DFT results

Within r2SCAN+rVV10, Rb2B4O7 (Fdd2, #43) is found to have an energy of formation of -2.55 eV/atom. Be2SiO4 (I-4) was studied in r2SCAN, where its energy of formation equals -2.90 eV/atom. As measured, Be2SiO4 (R-3) has a formation enthalpy of -2144.3 kJ/mol (298 K). NaKSO4 (P3m1, #156) was studied in r2SCAN, where its energy of formation equals -2.00 eV/atom. Within r2SCAN, ScCuSn (P63mc) is found to have an energy of formation of -0.59 eV/atom. Within r2SCAN, ThSbN (I4/mmm) is found to have an energy of formation of -1.47 eV/atom. Within r2SCAN, Be3ZnTe4 (P-43m, #215) is found to have an energy of formation of -0.47 eV/atom. ZnLi2GeO4 (Cmc2_1, #36) was studied in r2SCAN, where its energy of formation equals -2.04 eV/atom. Within PBEsol, WTiP2 (P6_3/mmc, #194) is found to have an energy of formation of -0.92 eV/atom. CuLi2SiP (Amm2, #38) was studied in r2SCAN, where its energy of formation equals -0.24 eV/atom. Within HSE06, rock-salt ZrN (Fm-3m) is found to have an energy of formation of -1.85 eV/atom. Experiment gives it a formation enthalpy of -87 kcal/mol (298 K). SnLi (P6_2, #171) was studied in r2SCAN, where its energy of formation equals -0.23 eV/atom. Experimentally, SnLi (ζ) has a formation enthalpy of -70.2 kJ/mol. Within r2SCAN, B2 TiRu is found to have an energy of formation of -0.85 eV/atom. In experiments on TiRu (Pm-3m), the formation enthalpy is -154 kJ/mol, or -0.7981 eV/atom (calorimetry). Al2In2P3As (P3m1, #156) was studied in PBEsol, where its energy of formation equals -0.33 eV/atom. PdMg2CaSi (I4/mmm, #139) was studied in r2SCAN, where its energy of formation equals -0.52 eV/atom. Within r2SCAN, TiGaLiO4 (P4_122, #91) is found to have an energy of formation of -2.70 eV/atom. Mn4Ni3CaO12 (Im-3, #204) was studied in r2SCAN+U, where its energy of formation equals -1.79 eV/atom.